DFT results

orthorhombic SrLa3Se4 (Cmmm) by r2SCAN+rVV10 => electronic density of states at the Fermi level N(EF) 0.50 per eV per atom
cubic Au(100)/tetragonal Cu2CdGeSe4(001) interface by r2SCAN+rVV10 with HSE06 band edges (remark: this method failed a lab check: a barrier's change between two metals on one substrate) => Schottky barrier height for electrons 0.0966 eV, Schottky barrier height for holes 0.731 eV
rhombohedral ZrNb3O6 (R-3) by r2SCAN => G 65.3 GPa, elastic modulus (E) 171 GPa, Poisson's ratio ν 0.31, volumetric mass density 5.50 g/cm³, bulk modulus 147 GPa, universal anisotropy index A^U 0.82
orthorhombic CuBiZrS4 (Imma), at a pressure of 2 GPa by r2SCAN => distance from zirconium to the furthest atom in its first coordination sphere 2.599 Å, volume change -2.589 %
BaNpO3 (Pm-3m) by r2SCAN+U => largest sphere-integrated spin magnetisation 2.59 μ_B
cubic ZnMnFe4O8 (F-43m) by r2SCAN+U => computed EP at the smallest direct gap 0.04 eV, computed optical absorption edge minus bandgap 0.47 eV, birefringence (λ = 589 nm) 0.000, n at 589 nm 2.79
orthorhombic NiPd2Te2 (Ibam) by r2SCAN => plasma energy 3.57 eV, root mean square (RMS) electron velocity on the Fermi surface 4.22 ×10⁵ m/s, product of resistivity and mean free path 17.9 ×10⁻¹⁶ Ω m², minimum unscreened plasma frequency 3.35 eV, maximum plasma frequency 3.89 eV, ρλ along the most favorable axis 16.5 ×10⁻¹⁶ Ω m²
AgSnSbTe3 (P21/m) by r2SCAN+rVV10 => 4d orbital population per Ag atom (occupied states) 9.9, occupied Ag 4d band centre relative to the VBM -4.46 eV, 5s orbital population per Sn atom (occupied states) 1.9, occupied Sn 5s band centre relative to the VBM -6.27 eV, 5p orbital population per Sn atom (occupied states) 1.9, 5s orbital population per Sb atom (occupied states) 1.9
RuSeS (P213), at 300 K by r2SCAN => phonon frequency below which 50% of the heat is carried 91 cm^-1, phonon frequency below which 90% of the heat is carried 151 cm^-1
cubic BaPtGa (P2_13) by r2SCAN => imaginary dielectric function ε2 (interband only) at 3 eV 11, imaginary dielectric function ε2 (interband only) at 5 eV 4.4
Ti2InZn (P4/mmm) by rVV10 => formation enthalpy -0.13 eV per atom
Ba3Al2F12 (Pnnm), S on F's site, site 4g at 0.04 0.86 0 by r2SCAN with HSE06 band edges (remark: further charges may be stable) => emission bandwidth at 300 K for hole capture by a center of charge -1 0.65 eV
AgGa3As2Se2 (P-4m2), at 600 K by r2SCAN => phonon frequency below which 50% of the heat is carried 69 cm^-1, phonon frequency below which 90% of the heat is carried 164 cm^-1
hexagonal lanthanum fluoroselenide (P6_3/mmc) by r2SCAN => compression modulus 85 GPa
orthorhombic Ba2InSbSe5 (Cmc2_1), Se vacancy, Wyck. 4a, frac. coords. 0 0.28 0.03 by r2SCAN+rVV10 with HSE06 band edges (remark: further charges may be stable; By its imaginary polar vibration the perfect crystal would distort at 0 K, and these numbers are for the undistorted form) => (+2/0) charge transition level above the VBM 0.95 eV, (+2/0) charge transition level below the CBM 0.52 eV
monoclinic Na2PmErTe4 (P2/m) by r2SCAN+rVV10 shifted to the HSE06 gap => n∞ 2.64, high-frequency relative permittivity 6.96, n at 589 nm 3.00, zero-frequency electronic birefringence Δn(0) 0.182, birefringence (λ = 589 nm) 0.340, direct optical absorption onset E_onset at 1 μm⁻¹ 2.70 eV
CePd2In (P63/mmc) by r2SCAN => cell volume per atom 21.5 Å^3/atom; vs lab value: volume 21.32 Å³/atom (diffraction)
ZrTi4Ir (C2/m) by r2SCAN => magnetic moment 0.00 Bohr magnetons per atom
tetragonal Ni3Ga2Al (P4/mmm) by r2SCAN => electronic density of states at the Fermi level N(EF) 0.41 per eV per atom
tetragonal Cu5RuO4 (P4/mmm) by r2SCAN => volumetric mass density 6.72 g/cm³, formation energy with respect to competing phases 274 meV atom⁻¹, cohesive energy of the solid 4.11 eV per atom, Fermi-level density of states 0.41 per eV per atom
rhombohedral LaAgZn2 (R-3m) by PBEsol => elastic stiffness c13 55.22 GPa, elastic stiffness c33 63.18 GPa, elastic stiffness c44 23.19 GPa, intraband plasma frequency ωp (isotropic average) 4.553 eV, intraband plasma energy for polarisation parallel to the basal plane 5.042 eV, intraband plasma energy for polarisation parallel to the c axis 3.367 eV
tetragonal ordered Mg0.2Cd0.8O (I-4) by r2SCAN (remark: signs depend on the cell's orientation) => piezoelectric charge coefficient d14 19.8 pC/N, piezoelectric charge coefficient d15 14.6 pC/N, piezoelectric charge coefficient d31 7.3 pC/N, piezoelectric charge coefficient d36 18.3 pC/N
monoclinic AgIn2Ga5 (P2_1/m) by r2SCAN => formation enthalpy 0.07 eV per atom
orthorhombic silicon monotelluride (Cmc2_1) by r2SCAN+D4 => magnetic moment 0.00 Bohr magnetons per atom